First-principles data

WMoSi<sub>4</sub> (P4/mmm, no. 123)
functional: DFT (r2SCAN)
modulus of elasticity in shear: 202 GPa
Young's modulus E: 468 GPa

La<sub>2</sub>GaAl<sub>7</sub> (P4mm, no. 99)
functional: DFT (r2SCAN)
abs. cross section per particle volume (small sphere in water, 400–700 nm): 11 μm²/μm³
abs. cross section per particle volume (small sphere in water, 700–1350 nm): 4.2 μm²/μm³

vanadium(IV) carbonate (V(CO<sub>3</sub>)<sub>2</sub>) (I-42d, no. 122)
functional: r²SCAN+U shifted to the HSE06 gap
real part of the refractive index at 589 nm with the electric field perpendicular to c: 1.99
c-axis refractive index at 589 nm: 2.19

TaVO<sub>5</sub> (P2<sub>1</sub>/c, no. 14), substitutional N on the O site, site multiplicity 4, Wyckoff letter e, coordinates 0.2 0.25 0.37
functional: r²SCAN with HSE06 band edges
triple donor level (+2/+3) below E<sub>c</sub>: 2.53 eV

silver hexaselenohypodiphosphate (Ag<sub>2</sub>PSe<sub>3</sub>) (P2<sub>1</sub>2<sub>1</sub>2<sub>1</sub>, no. 19), substitutional S on the Se site, Wyckoff position 4a (0.24, 0.2, 0.79)
functional: r²SCAN with HSE06 band edges
remark: further charges may be stable
no-phonon line energy for hole trapping by the defect in charge state -2: 1.69 eV
reorganisation energy λ for hole capture by a centre of charge -2: 1.03 eV
mean energy of the phonons coupled to hole capture by a centre of charge -2: 7 meV
lower limit of the Huang-Rhys parameter for hole capture at q = -2: 145.1
classical NMP hole-capture barrier (initial charge state -2): 0.10 eV
peak photon energy emitted if hole capture by the -2 charge state is radiative: 0.66 eV

cesium chromium trichloride (CsCrCl<sub>3</sub>) (C2/c, no. 15)
functional: r²SCAN+U+rVV10
elastic constant C<sub>11</sub>: 35.8 GPa
elastic constant C<sub>12</sub>: 13.5 GPa
elastic constant C<sub>13</sub>: 8.1 GPa
elastic constant C<sub>22</sub>: 37.5 GPa
elastic constant C<sub>23</sub>: 7.9 GPa
elastic constant C<sub>33</sub>: 43.4 GPa

MgGeP (R-3m)
functional: DFT (r2SCAN)
optical dielectric constant (real part, 633 nm): 8.6
imaginary part of the relative permittivity at 633 nm: 2.7

Ca4PdAu (C2/c)
functional: DFT (r2SCAN)
ΔE<sub>f</sub>: -0.6 eV per atom

1T-niobium ditelluride, +2.25% strain applied along the [11-20] axis
functional: HSE06+D3(BJ)
V/N: 24 Å3/atom
lab value: unstrained NbTe2 (C2/m): volume 26.20 Å³/atom (diffraction)

PuGeI6 (C2/m)
functional: r²SCAN+rVV10
hull distance: 92 meV per atom
crystal binding energy relative to isolated atoms: 2.83 eV per atom
density ρ: 5.57 g cm⁻³
E<sub>form</sub> (SOC): -0.767 eV per atom

yttrium(III) sulfate (Y<sub>2</sub>(SO<sub>4</sub>)<sub>3</sub>) (R-3c, no. 167)
functional: DFT (r2SCAN)
mean vibrational wavenumber of the Y sublattice: 192 cm⁻¹
mean vibrational wavenumber of the S sublattice: 704 cm⁻¹
mean vibrational wavenumber of the O sublattice: 495 cm⁻¹

PbPu<sub>2</sub>O<sub>6</sub> (C2/m, no. 12)
functional: DFT (r2SCAN)
b-axis hole mass m<sub>h</sub>,b: 7.8 m0
effective hole mass along a direction tilted 12° from the normal to the a–b plane: 9.8 m0

Ba<sub>4</sub>MgSi<sub>2</sub>N<sub>6</sub> (Fddd, no. 70), calculated at 600 K
functional: DFT (r2SCAN)
κ-weighted median phonon group velocity for transport along the most conductive direction: 3.9 km/s
median relaxation time τ of the heat carriers in the direction of maximum thermal conductivity: 0.47 ps

LiCa<sub>3</sub>RuO<sub>6</sub> (R-3c, no. 167)
functional: DFT (r2SCAN)
incompressibility: 114 GPa

Au<sub>6</sub>InGa (P4/mmm, no. 123)
functional: DFT (r2SCAN)
V/N: 18 Å3/atom

VPtB (Cmcm, no. 63), (001) surface, slab thickness = 7.3 Å
functional: hybrid DFT (HSE06)
remark: doubtful: it includes the strain energy of another functional's geometry
surface formation energy: 3.0 J m-2

La3OsCl3 (P21/m)
functional: r²SCAN+rVV10
average QTAIM charge of La: 1.50 e
average QTAIM charge of Os: -2.09 e
average QTAIM charge of Cl: -0.81 e

Ca<sub>2</sub>MgAl (P4/mmm, no. 123)
functional: DFT (r2SCAN)
closest Ca–Al contact distance: 3.31 Å
closest Ca–Mg contact distance: 3.31 Å

hafnia (HfO<sub>2</sub>) (Pbca, no. 61), electron carriers
functional: r²SCAN+SOC
thermopower S with 1e+18 carriers/cm³ at 600 K: -656 μV/K
thermopower S with 1e+19 carriers/cm³ at 600 K: -459 μV/K
thermopower S with 1e+20 carriers/cm³ at 600 K: -266 μV/K
thermopower S with 1e+21 carriers/cm³ at 600 K: -110 μV/K

YScSb<sub>2</sub> (P4/mmm, no. 123)
functional: r²SCAN+rVV10
4d orbital population per Y atom (occupied states): 2.1
3d orbital population per Sc atom (occupied states): 1.7
DOS-weighted average of E − E<sub>F</sub> over occupied Sc 3d states: -2.05 eV
5s orbital population per Sb atom (occupied states): 1.6
DOS-weighted average of E − E<sub>F</sub> over occupied Sb 5s states: -9.21 eV
5p orbital population per Sb atom (occupied states): 4.0

wurtzite GaN (P63mc), C on N's site next to Ge on Ga's site
functional: hybrid DFT (HSE06)
total magnetisation (charge state +1): 1 Bohr magnetons
total magnetisation (charge state 0): 0 Bohr magnetons

MgCo<sub>4</sub>Zn<sub>8</sub> (I4/mmm, no. 139)
functional: DFT (r2SCAN)
spectral extent of optical hyperbolicity: 0.00 eV
interband ε<sub>2</sub> averaged over 800–2500 nm: 25

non-crystalline Si-Ca-Al-O (cation ratio Si:Ca:Al = 36:35:29)
functional: r²SCAN+rVV10
remark: a learned potential made the glass
minimum thermal conductivity at room temperature (Cahill-Pohl model): 1.1 W/m·K
high-temperature minimum thermal conductivity (Cahill model): 1.3 W/m·K
longitudinal sound velocity: 6.22 km/s
transverse sound velocity v<sub>t</sub>: 3.44 km/s

CaAl4S7 (Pmn21), interstitial H
functional: hybrid DFT (HSE06)
transition level (-1/+1) above E<sub>v</sub>: 2.48 eV
transition level (-1/+1) below E<sub>c</sub>: 2.04 eV

Na<sub>3</sub>TaSSe<sub>3</sub> (R3m, no. 160)
functional: PET-OMAD-S+D3(BJ) (machine-learned potential)
ΔE<sub>f</sub>: -0.8 eV per atom

CrTaF6 (I4/mmm), (001) surface, ending in F over CrTaF4
functional: DFT (r2SCAN)
atom-projected moment m of the Cr atoms closest to the surface: 3.03 Bohr magnetons
atom-projected moment m of the Ta atoms closest to the surface: 0.35 Bohr magnetons

Cs<sub>2</sub>ZnP<sub>2</sub>Se<sub>6</sub> (P-1, no. 2)
functional: hybrid DFT (HSE06)
calculated band gap E<sub>g</sub>: 2.9 eV

double perovskite LiLa<sub>2</sub>TaO<sub>6</sub>
functional: DFT (r2SCAN)
elastic constant C<sub>46</sub>: 4.5 GPa

Nb5Ge3B (Pnma), (101) surface
functional: DFT (r2SCAN)
surface formation energy: 1.8 J m-2

Mn<sub>2</sub>Fe<sub>3</sub>Al<sub>4</sub> (P-3m1, no. 164)
functional: r²SCAN, from the Fermi surface
⟨ω<sub>p</sub>⟩: 5.27 eV

Cs<sub>5</sub>PbS<sub>4</sub> (Pmmn, no. 59)
functional: r²SCAN+rVV10
hull distance: 103 meV per atom
crystal binding energy relative to isolated atoms: 3.01 eV per atom
density ρ: 3.76 g cm⁻³
E<sub>form</sub> (SOC): -1.067 eV per atom

Sr<sub>2</sub>SnVO<sub>6</sub> (P2<sub>1</sub>/c, no. 14)
functional: hybrid DFT (HSE06)
calculated band gap E<sub>g</sub>: 2.8 eV